Computed values

formula	symmetry	case	observed	theory	remark	result
largely disordered Be3Pd/a-HfO2 interface, with 7 interfacial O atoms per nm²	-	-	-	r²SCAN with HSE06 band edges	a learned potential made the glass; doubtful	p-type Schottky barrier 4.383 eV
Al1 S2 Te1	R-3m	-	-	r²SCAN	-	intraband plasma frequency 4.18 eV; Fermi velocity vF (rms) 7.25 ×10⁵ m/s; product of resistivity and mean free path 22.1 ×10⁻¹⁶ Ω m²; ωp,min 1.25 eV; Drude plasma energy (maximum over directions) 5.04 eV; ρ × λ (best axis) 15.6 ×10⁻¹⁶ Ω m²
SnTe	Pm-3m	-	SnTe (Fm-3m): volume = 31.11 Å³/atom (diffraction)	r²SCAN+rVV10	-	volume 28.7 Å3/atom
indium niobate	F-43m	-	-	r²SCAN+D3(BJ)	-	static dielectric constant 4.0
aluminum monoselenide	-	isolated sheet, biaxial strain ε∥ = +2%	-	WC	-	computed direct band gap 2.416 eV
LaAsO4	I41/a	interstitial H	-	HSE06	-	E(-/+) - E_VBM 4.36 eV; E_CBM - E(-/+) 1.92 eV
Ba4RhAg3	R-3m	-	-	PBEsol	-	elastic constant C33 58.04 GPa; elastic constant C44 12.76 GPa; isotropic Poisson ratio (VRH) 0.344; isotropic aggregate VP 2.650 km s⁻¹; vt (polycrystal) 1.293 km s⁻¹; θD from the mean sound velocity 139.6 K
Cs2 Na1 Sb2 Sn1	Ibam	-	-	r²SCAN+rVV10	-	modulus of the sodium nuclear quadrupole coupling e²Qq/h 1.49 MHz; highest-frequency Na NQR line 0.747 MHz; Vzz at the Sn nucleus -0.26 ×10²¹ V/m²; electric field gradient asymmetry η at the tin nucleus 0.21; Vzz at the Sb nucleus -26.4 ×10²¹ V/m²; electric field gradient asymmetry η at the antimony nucleus 0.76